B1 MgS: theory against experiment

### Entropy at 300 K
| source | value | notes |
|---|---|---|
| measured | 50.33 J/(mol K) | standard entropy, 298.15 K |
| measured | 50.3 J/(mol K) | standard entropy, cubic, 298 K |
| measured | 50.36 J/(mol K) | standard entropy, 298 K |
| PET-OMAD-S (machine-learned potential) | 50.84 J/(K mol MgS) | calculated |
| DFT (PBE) | 51.96 J/(K mol MgS) | calculated |
| DFT-LDA | 49.34 J/(K mol MgS) | calculated |
| DFT (PBEsol) | 50.5 J/(K mol MgS) | calculated |
| r2SCAN meta-GGA | 49.68 J/(K mol MgS) | calculated |

### Cohesive energy
| source | value | notes |
|---|---|---|
| measured | 185 kcal/mol, or 4.01 eV per atom | six-coordinate structure |
| measured | 739 kJ/mol, or 3.83 eV per atom | heats of formation |
| measured | 4 eV per atom | from formation heats |
| DFT (PBE) | 3.72 eV/atom | calculated |
| AFQMC | 4.021 eV/atom | calculated |
| diffusion Monte Carlo, on the r2SCAN structure | 3.93 eV/atom | calculated |
| AFQMC on cohesion (with the RPA's size correction) | 4.02 eV/atom | calculated |
| r2SCAN meta-GGA | 4.01 eV/atom | calculated |
| the RPA on formation and cohesion (on PBEsol's orbitals) | 3.74 eV/atom | calculated |
| AFQMC, on the r2SCAN structure | 4.02 eV/atom | calculated |
| r2SCAN+rVV10 | 4.15 eV/atom | calculated |
| diffusion Monte Carlo on cohesion (with LDA's fixed nodes) | 3.92 eV/atom | calculated |
| the RPA on formation and cohesion (on r2SCAN's orbitals) | 3.81 eV/atom | calculated |
| RPA, on the r2SCAN structure | 3.81 eV/atom | calculated |

### Highest zone-center phonon (calculated without LO-TO splitting)
| source | value | notes |
|---|---|---|
| measured | 240 cm⁻¹ | infrared spectroscopy |
| DFT (PBE) | 226 cm⁻¹ | calculated |
| r2SCAN meta-GGA | 237 cm⁻¹ | calculated |
| B3LYP | 202 cm⁻¹ | calculated |
| SCAN | 239 cm⁻¹ | calculated |
| HSE06 hybrid DFT | 233 cm⁻¹ | calculated |
| revPBE | 213 cm⁻¹ | calculated |
| BLYP | 190 cm⁻¹ | calculated |
| WC | 243.1 cm⁻¹ | calculated |
| r2SCAN+D3 | 250 cm⁻¹ | calculated |
| DFT-LDA | 252.4 cm⁻¹ | calculated |
| PET-MAD, harmonic, on a structure that the potential relaxed and DFT didn't | 241 cm⁻¹ | calculated |
| DFT (PBEsol) | 244.5 cm⁻¹ | calculated |
| RPBE | 210 cm⁻¹ | calculated |
| PBE0 | 233 cm⁻¹ | calculated |